{"compound": "NaPaOSe2", "space_group": "Cmcm", "method": "r²SCAN", "average Bader volume of Na [Å³]": 10.5, "average Bader volume of Pa [Å³]": 18.4, "average Bader volume of O [Å³]": 16.6, "average Bader volume of Se [Å³]": 33.6}
{"compound": "AgInSe2O8", "space_group": "C2/m", "method": "HSE06", "density [g/cm^3]": 4.513, "average nearest-neighbor distance ⟨dNN⟩ [angstrom]": 1.732, "unit cell dimension a [angstrom]": 8.635, "b lattice parameter [angstrom]": 5.609, "lattice parameter c [angstrom]": 7.735, "conventional unit cell angle β [deg]": 87.37}
{"compound": "Sn2Au2Sr", "space_group": "P21/m, monoclinic", "method": "r²SCAN", "volume-normalized absorption cross section of a small nanosphere in water (400–700 nm) [μm²/μm³]": 21, "volume-normalized absorption cross section of a small nanosphere in water (700–1350 nm) [μm²/μm³]": 6.0}
{"compound": "La4Ga6O15", "space_group": "Ima2", "method": "Slack's formula on r2SCAN's elastic constants", "lattice thermal conductivity at 300 K from the Slack model [W/mK]": 1.52}
{"compound": "WZnO3F2", "space_group": "Cmcm, orthorhombic", "system": "substitutional Tm impurity at the Zn site, in the growth that favours it most", "method": "r2SCAN with HSE06 band edges", "remark": "further charges may be stable", "defect formation energy with EF halfway between the VBM and CBM [eV]": -0.39}
{"compound": "Pd3Gd", "space_group": "Pm-3m, cubic", "expt.": "formation enthalpy = -319 kJ/mol, or -0.826 eV/atom (powder, direct synthesis calorimetry)", "method": "vdW-DF2", "enthalpy of formation [eV per atom]": -0.89}
{"compound": "tetragonal KO2", "space_group": "I4/mmm", "expt.": "formation enthalpy = -284.51 kJ/mol (single crystal, 298.15 K, solution calorimetry)", "method": "revTPSS", "enthalpy of formation [eV per atom]": -0.85}
{"compound": "RuAs3", "space_group": "P-1", "method": "r²SCAN", "atomic volume [A^3/atom]": 18.3}
{"compound": "In2RhLa", "space_group": "Cmcm, orthorhombic", "method": "HSE06", "lowest zone-centre optic mode frequency (negative when imaginary) [1/cm]": 75.27}
{"compound": "WTe2", "space_group": "Pmn21, orthorhombic", "method": "BLYP", "remark": "it relaxed far from the starting structure; without LO-TO splitting", "ω_max(Γ) [1/cm]": 220}
{"compound": "CaMoO4(101)/SrN6(113) interface", "method": "r2SCAN+rVV10", "work of separation [J/m²]": 0.750, "minimum interfacial distance [angstrom]": 2.44, "interface dipole barrier [eV]": -0.465}
{"compound": "hexagonal BN(0001)/BAs(110) junction, fit 3", "method": "r2SCAN+rVV10 with HSE06 band edges", "band offset VBM(film) − VBM(substrate) [eV]": -1.38, "band offset CBM(film) − CBM(substrate) [eV]": 2.38}